Experimental results

Cs2CrN5O15 (P3221, Z = 3, diffraction) was studied experimentally, and its conventional cell volume equals 1051 Å³.

As measured, ScH12Cl3O6 (P21/c, Z = 2, 173 K, diffraction) is found to have a conventional cell volume of 504.7 Å³.

C5H4O4N6 (Pca21, 76 atoms per cell, 173 K, diffraction) was studied experimentally, and its conventional cell volume equals 850.3 Å³.

MnO (P63mc, Z = 2, diffraction) was studied experimentally, and its conventional cell volume equals 53.02 Å³.

As measured, MoO3 (orthorhombic layered alpha, Pnma, 16 atoms per cell, powder XRD) is found to have a conventional cell volume of 202.9 Å³.

Sr3ZnPtO6 (R-3c, hexagonal axes, Z = 6, 293 K, diffraction) was studied experimentally, and its conventional cell volume equals 901.2 Å³.

Nb3In (Pm-3n, 8 atoms per cell, annealed) was studied experimentally, and its conventional cell volume equals 149.2 Å³.

As measured, ZrSiO4 (zircon, I41/amd, 24 atoms per cell) is found to have a conventional cell volume of 262.6 Å³.

As measured, Gd3Sc2Al3O12 (cubic garnet, Ia-3d, Z = 8, 300 K, powder XRD) is found to have a conventional cell volume of 1923 Å³.

SeO2 (P42/mbc, 24 atoms per cell, 173 K, diffraction) was studied experimentally, and its conventional cell volume equals 351.5 Å³.

As measured, LiMn2O4 (spinel, Fd-3m, Z = 8, powder, main phase of nominal Li1.06Mn2O4 sample, XRD Rietveld refinement) is found to have a conventional cell volume of 557.4 Å³.

CaFeO3 (Pnma, 20 atoms per cell, 293 K, synchrotron X-ray diffraction) was studied experimentally, and its conventional cell volume equals 216.6 Å³.